Within PET-OMat-S (machine-learned potential), Sc2Ni2Pb (Immm) (remark: without LO-TO splitting) is found to have a highest optical phonon frequency at Γ of 259 1/cm.

Within r2SCAN+rVV10, C14H14Cu2I2N4 (P-1, no. 2) (remark: without LO-TO splitting) is found to have a highest optical phonon frequency at Γ of 3172 1/cm.

WMo2S5Te (P3m1, no. 156) (+0.5% biaxial strain in the (0001) plane) was studied in rVV10 (remark: without LO-TO splitting), where its highest optical phonon frequency at Γ equals 430 1/cm.

Within rev-vdW-DF2, MgTe (R-3m) (remark: without LO-TO splitting) is found to have a highest optical phonon frequency at Γ of 250 1/cm.

Within PET-OMat-S (machine-learned potential), GaAlPN (P3m1) (remark: without LO-TO splitting) is found to have a highest optical phonon frequency at Γ of 644 1/cm.

GaAl5SbAs5 (Pmm2) was studied in GFN1-xTB (tight binding) (remark: without LO-TO splitting), where its highest optical phonon frequency at Γ equals 378 1/cm.

Within DFT-LDA, ClF (P21/c) (remark: doubtful: it relaxed to a cell whose proportions differ from the given one's by over 8%; without LO-TO splitting) is found to have a highest optical phonon frequency at Γ of 644 1/cm.

Within r2SCAN meta-GGA, A15 V3Rh (remark: without LO-TO splitting) is found to have a highest optical phonon frequency at Γ of 337 1/cm.

Within DFT (PBEsol), CdCoAl4O8 (F-43m, no. 216) (remark: without LO-TO splitting) is found to have a highest optical phonon frequency at Γ of 812 1/cm.

Bi6WO12 (R-3, no. 148) was studied in PET-OMat-S (machine-learned potential) (remark: without LO-TO splitting), where its highest optical phonon frequency at Γ equals 749 1/cm.

AuSn2Sb (R-3m, no. 166) (+2% biaxial strain in the (0001) plane) was studied in PET-OMAD-S (machine-learned potential) (remark: without LO-TO splitting), where its highest optical phonon frequency at Γ equals 117 1/cm.

As measured, unstrained IrO2 (rutile, P42/mnm) has a highest zone-centre phonon of 752 cm⁻¹ (A1g, highest of Raman-active modes only, Raman scattering). Within r2SCAN meta-GGA, rutile IrO2 (-1% uniaxial strain along [100]) (remark: without LO-TO splitting) is found to have a highest optical phonon frequency at Γ of 758 1/cm.

Experimentally, SnS2 (P-3m1) has a highest zone-centre phonon of 339 cm⁻¹ (single crystal, room-temperature far-infrared reflectivity). 2H-SnS2 (P-3m1, no. 164) was studied in r2SCAN+D3(BJ) (remark: without LO-TO splitting), where its highest optical phonon frequency at Γ equals 345 1/cm.

ordered Ba0.5Sr0.5As2 (Pm, no. 6) was studied in r2SCAN+rVV10 (remark: without LO-TO splitting), where its highest optical phonon frequency at Γ equals 247 1/cm.

ordered CdS0.25Se0.75 (R3m, no. 160) was studied in Stillinger-Weber (force field) (remark: without LO-TO splitting), where its highest optical phonon frequency at Γ equals 359 1/cm.

Within r2SCAN meta-GGA, YAgHfS4 (Imma) (remark: without LO-TO splitting) is found to have a highest optical phonon frequency at Γ of 349 1/cm.

LuCuCd (P6_3/mmc, no. 194) was studied in optB88-vdW (remark: without LO-TO splitting), where its highest optical phonon frequency at Γ equals 167 1/cm.

SrPtSeO6 (P312, no. 149) was studied in BEEF-vdW (remark: without LO-TO splitting), where its highest optical phonon frequency at Γ equals 661 1/cm.

Within r2SCAN meta-GGA, BaCaZnTe3 (Cmcm, no. 63) (+2.25% shear strain between [001] and [100]) (remark: without LO-TO splitting) is found to have a highest optical phonon frequency at Γ of 203 1/cm.

Ag2Zn3F8 (C2/m, no. 12) was studied in r2SCAN meta-GGA (remark: without LO-TO splitting), where its highest optical phonon frequency at Γ equals 442 1/cm.

Nb3Te2 (I4/mmm, no. 139) (+2% biaxial strain in the (001) plane, other dimensions held) was studied in rVV10 (remark: without LO-TO splitting), where its highest optical phonon frequency at Γ equals 251 1/cm.

Within EAM (force field), Ti3Mo2Al (P4/mmm, no. 123) (remark: doubtful: it relaxed to a cell whose proportions differ from the given one's by over 8%; without LO-TO splitting) is found to have a highest optical phonon frequency at Γ of 269 1/cm.

HfSn3S3Se5 (P3m1, no. 156) (+1.5% uniaxial strain along [11-20]) was studied in r2SCAN+D3(BJ) (remark: without LO-TO splitting), where its highest optical phonon frequency at Γ equals 325 1/cm.

Within PET-OMAD-S (machine-learned potential), ScPd2Ga (P4/mmm, no. 123) (remark: without LO-TO splitting) is found to have a highest optical phonon frequency at Γ of 265 1/cm.